r2SCAN run on TlZnScF6 (space group Imma) finished: number of electrons in occupied 6s states per Tl atom = 1.9, normalized first moment of the occupied Tl 6s projected density of states about the VBM = -2.35 eV, number of electrons in occupied 6p states per Tl atom = 0.3, normalized first moment of the occupied Tl 6p projected density of states about the VBM = -2.68 eV, number of electrons in occupied 3d states per Zn atom = 10, normalized first moment of the occupied Zn 3d projected density of states about the VBM = -2.77 eV
r2SCAN run on Ba2HoCu4O8 (space group Cmmm) finished: number of electrons in occupied 5p states per Ba atom = 5.9, normalized first moment of the occupied Ba 5p projected density of states about EF = -11.38 eV, number of electrons in occupied 5d states per Ho atom = 1.2, normalized first moment of the occupied Ho 5d projected density of states about EF = -3.84 eV, number of electrons in occupied 3d states per Cu atom = 9.2, normalized first moment of the occupied Cu 3d projected density of states about EF = -2.87 eV
PBEsol run on triclinic AgAuGa2S8 (silver gold gallium sulfide) (space group P-1) finished: V/N = 18.5 Å³ per atom
r2SCAN+rVV10 run on melt-quenched amorphous silicon boron oxynitride (Si0.92B0.08O0.121N1.226) (remark: a learned potential made the glass) finished: longitudinal sound velocity vl = 9.72 km/s, transverse speed of sound = 5.61 km/s
r2SCAN run on weberite-type Ho3TaO7 (remark: signs depend on the cell's orientation) finished: electronic contribution to the electro-optic coefficient r41 = 0.04 pm/V, electronic contribution to the electro-optic coefficient r63 = 0.04 pm/V, electronic contribution to the electro-optic coefficient r52 = 0.04 pm/V
r2SCAN+rVV10 run on PtSe2 (0001) grown on hexagonal C (0001) finished: interface separation energy = 0.339 J m-2, smallest cross-interface atomic separation = 3.46 angstrom, contact potential difference = 0.660 eV
BEEF-vdW run on monoclinic Sr2MgAlIn2 intermetallic (space group Cm) (remark: doubtful: it includes the strain energy of another functional's geometry) finished: enthalpy of formation = -0.31 eV atom⁻¹
r2SCAN+rVV10 run on orthorhombic C2H7IN6 (space group Pna21) finished: V/N = 11.8 Å³ per atom; vs experimental value: volume 12.54 Å³/atom (200 K, diffraction)
r2SCAN run on Si3As4 (space group P-43m) finished: theoretical largest energy gap near the Fermi level = 0.666 eV, theoretical ε(lowest unoccupied) − ε(highest occupied) = 0.666 eV
r2SCAN run on orthorhombic Lu3Cu3Ga8 intermetallic (space group Immm) (remark: metallic, and in good metals electrons carry most of the heat) finished: bulk/shear modulus ratio = 1.85, longitudinal speed of sound = 4.31 km/s, transverse sound velocity = 2.42 km/s, average speed of sound = 2.69 km/s, Debye temp. = 314 K, κph,min = 0.78 W/(m·K)
r2SCAN run on Sc3Te2S2 (space group C2/m) finished: Δa/a0 in percent at a ΔV/V0 of 1% = 0.28, per cent change in b-axis length for a unit-cell volume change of 1 per cent = 0.33, relative change in cell parameter c (%) for a relative volume change of 1% = 0.39
r2SCAN+rVV10 run on C20H10Cl2N2 (space group C2/c) finished: formation energy relative to the convex hull = 284 meV atom⁻¹, cohesion energy = 5.56 eV atom⁻¹, theoretical density = 1.61 g/cc